We ran HSE12 on W4CrSc (Cm) (under 3 GPa) and found that its calculated bandgap is 0.0 eV.
We ran hybrid DFT (HSE06) on ScMnRbSe3 (Cmcm) and found that its calculated bandgap is 2.6 eV.
We ran hybrid DFT (HSE06) on Ti2Dy2O5Se2 (I4/mmm) (remark: 4f levels left out) and found that its calculated bandgap is 1.2 eV.
When LiCuSO5H (P21/m) is calculated with r2SCAN+U, the calculated bandgap is 2.4 eV.
When SrPt2As2 (P21/c) is calculated with DFT (r2SCAN), the calculated bandgap is 0.0 eV. In experiments on SrPt2As2 (CaBe2Ge2 type, P4/nmm), the band gap is 0 eV (a metal, no gap).
We ran hybrid DFT (HSE06) on Ga3Y5Ge (Cm) and found that its calculated bandgap is 0.0 eV.
When In3CdAsTe4 (P1) is calculated with hybrid DFT (HSE06), the calculated bandgap is 1.4 eV.
When LaB3O6 (C2/c) is calculated with hybrid DFT (HSE06), the calculated bandgap is 7.4 eV.
When Li5Ni7O12 (C2) is calculated with r2SCAN+U, the calculated bandgap is 0.6 eV.
When (NH3)2·H2O (P21/c) is calculated with r2SCAN+rVV10, the calculated bandgap is 5.1 eV.
We ran MGGAC on Ge2BiSbSe5 (Cm) (uniaxially strained by -0.5% along [100]) and found that its calculated bandgap is 0.4 eV.
We ran DFT (r2SCAN) on Li13P4N10Cl3 (Fm-3m) and found that its calculated bandgap is 4.2 eV.
When VSb2 (I4/mcm) is calculated with DFT-PBEsol, the calculated bandgap is 0.0 eV.
We ran hybrid DFT (HSE06) on ZnNdAsO (P4/nmm) (remark: 4f levels left out) and found that its calculated bandgap is 1.6 eV. Experimentally, it has a band gap of 1.9 eV (optical).
When C10H16MnO9S (P21) is calculated with r2SCAN+rVV10, the calculated bandgap is 2.9 eV.
When Ag3TlCs2Cl6 (P4/mmm) is calculated with r2SCAN+rVV10, the calculated bandgap is 1.1 eV.